DFT results

compound	symmetry	system	lab value	functional	remark	result
RuIr5	Cmmm	-	-	PBEsol+DMFT	-	electronic specific-heat coefficient γ 13.062 mJ/(mol K²)
NiZr2Te4	Cm	-	-	r2SCAN+rVV10	-	formation energy relative to the convex hull 26 meV atom⁻¹; cohesive energy (E_coh) 4.73 eV atom⁻¹; density of states at the Fermi level 0.14 per eV per atom; unrenormalised electronic heat capacity coefficient 2.24 mJ/(mol K²); volumetric mass density 6.85 g/cc; SOC-corrected formation energy -0.882 eV atom⁻¹
As1 B2 P1	P-4m2	-	-	r²SCAN	-	isochoric molar heat capacity at 50 K 3.6 J/(mol K); isochoric molar heat capacity at 100 K 18.0 J/(mol K); isochoric molar heat capacity at 200 K 44.0 J/(mol K); isochoric molar heat capacity at 298 K 63.2 J/(mol K); isochoric molar heat capacity at 600 K 87.2 J/(mol K); isochoric molar heat capacity at 1000 K 94.8 J/(mol K)
I6 Pu2 Y1	C2/m	-	-	r2SCAN+rVV10	-	formation energy relative to the convex hull 29 meV atom⁻¹; cohesive energy (E_coh) 3.68 eV atom⁻¹; density of states at the Fermi level 0.69 per eV per atom; unrenormalised electronic heat capacity coefficient 14.76 mJ/(mol K²); volumetric mass density 6.52 g/cc; SOC-corrected formation energy -1.343 eV atom⁻¹
Fe3 S2 Sn2	R-3m	-	-	r²SCAN	-	formation energy relative to the convex hull 111 meV atom⁻¹; cohesive energy (E_coh) 3.98 eV atom⁻¹; density of states at the Fermi level 0.45 per eV per atom; unrenormalised electronic heat capacity coefficient 7.42 mJ/(mol K²); volumetric mass density 6.54 g/cc; SOC-corrected formation energy -0.201 eV atom⁻¹
FeNi2Pd8	C2/m	-	-	r²SCAN	-	formation energy relative to the convex hull 33 meV atom⁻¹; cohesive energy (E_coh) 4.31 eV atom⁻¹; density of states at the Fermi level 0.75 per eV per atom; unrenormalised electronic heat capacity coefficient 19.4 mJ/(mol K²); volumetric mass density 10.97 g/cc
Ag4 Al1 Ba1 Mg2	R-3m	-	-	r²SCAN	-	formation energy relative to the convex hull 111 meV atom⁻¹; cohesive energy (E_coh) 2.71 eV atom⁻¹; density of states at the Fermi level 0.53 per eV per atom; unrenormalised electronic heat capacity coefficient 10.08 mJ/(mol K²); volumetric mass density 5.85 g/cc
B4 Ca1 V1	P6/mmm	-	-	PBEsol+DMFT	-	electronic specific-heat coefficient γ 6.450 mJ/(mol K²)
amorphous Si–Na–B–O (19.1 at.% Si, 11.4 at.% Na, 10.2 at.% B and 59.3 at.% O)	-	-	-	r2SCAN+rVV10	a learned potential made the glass	vibrational entropy at 300 K 1.96 k_B per atom; zero-point vibrational energy 100 meV atom⁻¹
Cr4Ni5Rh4	I4/m	-	-	r²SCAN	-	formation energy relative to the convex hull 72 meV atom⁻¹; cohesive energy (E_coh) 4.56 eV atom⁻¹; density of states at the Fermi level 1.04 per eV per atom; unrenormalised electronic heat capacity coefficient 31.9 mJ/(mol K²); volumetric mass density 9.44 g/cc
K2Ca3Si3O10	C2/c	-	-	r²SCAN	-	vibrational entropy S_vib at T = 50 K 20 J/(mol K); vibrational entropy S_vib at T = 100 K 86 J/(mol K); vibrational entropy S_vib at T = 200 K 229 J/(mol K); vibrational entropy S_vib at T = 298 K 347 J/(mol K); vibrational entropy S_vib at T = 600 K 605 J/(mol K); vibrational entropy S_vib at T = 1000 K 819 J/(mol K)
Co1 Fe1 Y2	R3m	-	-	r2SCAN+rVV10	-	formation energy relative to the convex hull 100 meV atom⁻¹; cohesive energy (E_coh) 4.66 eV atom⁻¹; density of states at the Fermi level 0.40 per eV per atom; unrenormalised electronic heat capacity coefficient 3.80 mJ/(mol K²); volumetric mass density 5.41 g/cc
Ge1 O14 Ti3 Y4	R-3m	-	-	r²SCAN	-	vibrational entropy S_vib at T = 50 K 31 J/(mol K); vibrational entropy S_vib at T = 100 K 106 J/(mol K); vibrational entropy S_vib at T = 200 K 275 J/(mol K); vibrational entropy S_vib at T = 298 K 427 J/(mol K); vibrational entropy S_vib at T = 600 K 757 J/(mol K); vibrational entropy S_vib at T = 1000 K 1023 J/(mol K)
Sc2IrPt	Fm-3m	-	-	r²SCAN	-	formation energy relative to the convex hull 35 meV atom⁻¹; cohesive energy (E_coh) 6.40 eV atom⁻¹; density of states at the Fermi level 0.50 per eV per atom; unrenormalised electronic heat capacity coefficient 4.68 mJ/(mol K²); volumetric mass density 11.55 g/cc; SOC-corrected formation energy -1.161 eV atom⁻¹
chalcopyrite CuTlSe2	-	-	standard entropy 180 J/(mol K) (at 298 K, by electromotive force measurements)	GGA-PBEsol	-	direction-averaged CLTE at 300 K 7.279 10⁻⁶/K; heat-capacity-weighted average of the mode Grüneisen parameters at 300 K 0.773; constant-pressure heat capacity at 300 K 96.72 J/(mol K); absolute entropy at 298.15 K 171.48 J/(mol K)
Mg1 Pd3	I4/mmm	-	-	PBEsol+DMFT	-	electronic specific-heat coefficient γ 4.820 mJ/(mol K²)
Bi2 Fe1 Ir1 O8	Cmmm	-	-	r2SCAN+U	-	formation energy relative to the convex hull 99 meV atom⁻¹; density of states at the Fermi level 0.22 per eV per atom; unrenormalised electronic heat capacity coefficient 6.2 mJ/(mol K²); volumetric mass density 8.65 g/cc
amorphous AsSe (atomic ratio As:Se = 36:64)	-	-	-	r2SCAN+rVV10	a learned potential made the glass	vibrational entropy at 300 K 5.10 k_B per atom; zero-point vibrational energy 25.9 meV atom⁻¹
solid CuSn	-	-	-	r²SCAN	-	excess volume relative to the pure elements -4.72 %; formation enthalpy ΔH_f -10.00 kJ/mol; energy relative to competing phases -3.20 kJ/mol; Young's modulus 108.300 GPa; bulk modulus of elasticity 89.5 GPa; G 41.7 GPa
tetragonal SiS2	-	-	SiS2 (Ibam): heat capacity 61.62 J/(mol K) (298.15 K, adiabatic calorimetry), standard entropy 80 J/(mol K)	GGA-PBEsol	-	direction-averaged CLTE at 300 K 10.04 10⁻⁶/K; heat-capacity-weighted average of the mode Grüneisen parameters at 300 K 0.492; constant-pressure heat capacity at 300 K 61.65 J/(mol K); absolute entropy at 298.15 K 71.52 J/(mol K)
Cs4 O4 Ru1	C2/m	-	-	r2SCAN+rVV10	-	vibrational entropy S_vib at T = 50 K 63.0 J/(mol K); vibrational entropy S_vib at T = 100 K 144.9 J/(mol K); vibrational entropy S_vib at T = 200 K 257.4 J/(mol K); vibrational entropy S_vib at T = 298 K 333.0 J/(mol K); vibrational entropy S_vib at T = 600 K 479.7 J/(mol K); vibrational entropy S_vib at T = 1000 K 592.2 J/(mol K)
Co16 Lu15 Ni17	F-43m	-	-	r2SCAN, harmonic	-	ratio of upper to lower edge energy of the lowest-energy phonon gap with the r2SCAN meta-GGA (taken as 1 if gapless) 1.03; r2SCAN-calculated energy of zero-point motion 29.0 meV atom⁻¹; r²SCAN-calculated S_vib at 298 K 1694 J/(mol K)
Hf2AlN MAX phase	P63/mmc	-	-	r²SCAN	-	isochoric molar heat capacity at 50 K 19.2 J/(mol K); isochoric molar heat capacity at 100 K 47.6 J/(mol K); isochoric molar heat capacity at 200 K 74.0 J/(mol K); isochoric molar heat capacity at 298 K 85.2 J/(mol K); isochoric molar heat capacity at 600 K 95.6 J/(mol K); isochoric molar heat capacity at 1000 K 98.0 J/(mol K)
Nb1 W2	Cmcm	-	-	PBEsol+DMFT	-	electronic specific-heat coefficient γ 2.985 mJ/(mol K²)
Au3 Cu6 Ga1	P21/m	-	-	r²SCAN	-	formation energy relative to the convex hull 30 meV atom⁻¹; cohesive energy (E_coh) 3.69 eV atom⁻¹; density of states at the Fermi level 0.28 per eV per atom; unrenormalised electronic heat capacity coefficient 6.6 mJ/(mol K²); volumetric mass density 12.63 g/cc; SOC-corrected formation energy -0.056 eV atom⁻¹
Fe1 Mn1 Si2 Y2	P-4m2	-	-	r²SCAN	-	formation energy relative to the convex hull 58 meV atom⁻¹; cohesive energy (E_coh) 4.84 eV atom⁻¹; density of states at the Fermi level 0.59 per eV per atom; unrenormalised electronic heat capacity coefficient 8.40 mJ/(mol K²); volumetric mass density 5.10 g/cc
HfP2O7	P21/c	temperature: 300	-	self-consistent phonons (a learned potential corrected by r2SCAN, on DFT's structure as the potential relaxed it when warm)	-	S_vib (300 K, SCPH, r2SCAN-corrected MLIP) 160 J/(mol K); dynamical stabilization temperature (SCPH, r2SCAN-corrected potential) 0.0 K; lattice anharmonicity σ at 300 K (SCPH with an r²SCAN-corrected force field, zero-point effects omitted) 0.19
TiAu4	I4/m	-	-	r²SCAN	-	isochoric molar heat capacity at 50 K 60.0 J/(mol K); isochoric molar heat capacity at 100 K 98.0 J/(mol K); isochoric molar heat capacity at 200 K 116.5 J/(mol K); isochoric molar heat capacity at 298 K 121.0 J/(mol K); isochoric molar heat capacity at 600 K 124.0 J/(mol K); isochoric molar heat capacity at 1000 K 124.5 J/(mol K)
RhIn2	Fm-3m	-	-	PBEsol+DMFT	-	electronic specific-heat coefficient γ 3.750 mJ/(mol K²)
BaSrCaSeO6	F-43m	-	-	r²SCAN	-	vibrational entropy S_vib at T = 50 K 20 J/(mol K); vibrational entropy S_vib at T = 100 K 67 J/(mol K); vibrational entropy S_vib at T = 200 K 154 J/(mol K); vibrational entropy S_vib at T = 298 K 225 J/(mol K); vibrational entropy S_vib at T = 600 K 377 J/(mol K); vibrational entropy S_vib at T = 1000 K 499 J/(mol K)
Au1 Co1 In1 Sb1	Pm	ordered, space group Pm, 50% unlike pairs	-	PBEsol+DMFT	-	electronic specific-heat coefficient γ 8.528 mJ/(mol K²)
As2 Ba2 Co2 N1	P-1	-	-	r²SCAN	-	formation energy relative to the convex hull 4 meV atom⁻¹; cohesive energy (E_coh) 4.18 eV atom⁻¹; density of states at the Fermi level 0.34 per eV per atom; unrenormalised electronic heat capacity coefficient 5.60 mJ/(mol K²); volumetric mass density 6.19 g/cc